| Compound | Symmetry | Case | Functional | Remark | Result | measured |
|---|---|---|---|---|---|---|
| cesium potassium sodium antimonide (CsKNaSb) | P-3m1 | -4.5% [11-20] uniaxial strain, lateral dimensions fixed | DD-r²SCANH | - | calculated direct gap Eg,dir 1.433 eV | - |
| MgSbSe2Br | - | film with its surfaces parallel to the (110) planes, thickness ≈ 11 Å, indices referred to the ordered cell, Cl substituted for the outermost Br | HSE | - | calculated direct gap Eg,dir 2.461 eV | - |
| PbCd2SeTe2 | Cm | under uniaxial strain of +1.5% in the [010] direction | mBJ | - | calculated direct gap Eg,dir 2.221 eV | - |
| InAlB2P4 | Pmm2 | at 10 GPa | GW (G0W0@HSE06) | - | calculated direct gap Eg,dir 1.161 eV | - |
| Cu2CdGeSeTe3 | Cm | biaxial ε∥ = -1.5%, (001) plane | HSE03+SOC | - | calculated direct gap Eg,dir 0.381 eV | - |
| CdAlSiN3 | P2_1 | - | GW (G0W0@HSE06) | - | calculated direct gap Eg,dir 4.694 eV | - |
| ordered Sb2Se0.5Te2.5 | R-3m | - | optB88-vdW | doubtful: the gap is so narrow that the bands may be crossed or inverted | calculated direct gap Eg,dir 0.081 eV | - |
| cesium silver rhodium fluoride (Cs2AgRhF6) | Fm-3m | - | r²SCAN | - | calculated direct gap Eg,dir 1.948 eV | - |
| XeC2O4F2 | C2/m | at 1 gigapascals | HSE06+D3(BJ) | - | calculated direct gap Eg,dir 5.447 eV | - |
| spinel titanium disulphide | - | - | LC-ωPBE | - | calculated direct gap Eg,dir 4.368 eV | - |
| K5AuBr4 | C2/m | on the lattice of K5AuCl4 | HSE | - | calculated direct gap Eg,dir 4.005 eV | - |
| WMoS4 | Cmm2 | - | HSE06+D3(BJ) | - | calculated direct gap Eg,dir 2.179 eV | WMoS4 (alloy, P63/mmc): smallest direct gap = 1.92 eV (80 K, reflectance) |
| Al2GeS | I-42d | at 4 gigapascals | HSE | - | calculated direct gap Eg,dir 2.108 eV; hole effective mass mh* harmonically averaged over directions 0.520 m_e; median photon energy of the optical transitions 4.879 eV | - |
| 2H-SiC | P63mc | +2.4% shear strain between [11-20] and [1-100] | AM05 | - | calculated direct gap Eg,dir 3.780 eV | unstrained SiC (cubic, F-43m): smallest direct gap = 6.0 eV (300 K) |
| cesium strontium fluoride (Cs2SrF4) | I4/mmm | biaxial ε∥ = -0.5%, (001) plane | HISS+SOC | - | calculated direct gap Eg,dir 8.708 eV; strain energy 0.267 meV per atom; mean biaxial stress (tension positive) -0.360 GPa | - |
| barium oxide (BaO3) | Aea2 | at 10 gigapascals | HLE16 | - | calculated direct gap Eg,dir 3.567 eV | - |